First-principles data

Q: What does r²SCAN give for Fe$_{8}$Sn$_{2}$B$_{3}$ (Pmmn)?
A: The heat of formation is -0.04 eV per atom.

Q: What does PBEsol give for MgScCuZn (P-43m)?
A: The heat of formation is -0.20 eV per atom.

Task: estimate the HSE06 result for La$_{2}$MnZnN (P4/mmm).
Answer: heat of formation -0.67 eV per atom

Q: What does optPBE-vdW give for Y$_{3}$LuCu$_{4}$C$_{4}$ (I-42m) (remark: doubtful: it includes the strain energy of another functional's geometry)?
A: The heat of formation is -0.27 eV per atom.

Task: estimate the SevenNet-0 (machine-learned potential) result for monoclinic MgTiGe2O7 (C2).
Answer: heat of formation -2.28 eV per atom

Q: What does r²SCAN give for Sr$_{2}$NiO$_{3}$F (P4/nmm)?
A: The heat of formation is -2.62 eV per atom.

Task: estimate the revTPSS result for Ti2TaNbGe2 (P-4m2).
Answer: heat of formation -0.55 eV per atom

Task: estimate the r²SCAN result for Li$_{3}$Pu$_{2}$TiS$_{6}$ (C2/m).
Answer: heat of formation -1.79 eV per atom

Q: What does r2SCAN+rVV10 give for rhombohedral antimony(III) selenide?
A: The heat of formation is -0.27 eV per atom.
Experiment gives Sb2Se3 (Pnma) a formation enthalpy of -128 kJ/mol (at 298.15 K, by direct synthesis calorimetry).

Q: What does r²SCAN give for Ca$_{3}$ScMg$_{4}$ (P4/mmm)?
A: The heat of formation is -0.05 eV per atom.

Task: estimate the PBEsol result for orthorhombic lanthanum orthotantalate.
Answer: heat of formation -3.29 eV per atom

Task: estimate the r2SCAN+rVV10 result for rock-salt CaTe (Fm-3m).
Answer: heat of formation -1.93 eV per atom
In experiments on it, the formation enthalpy is -263.6 kJ/mol, or -1.366 eV/atom (B1, 298.15 K).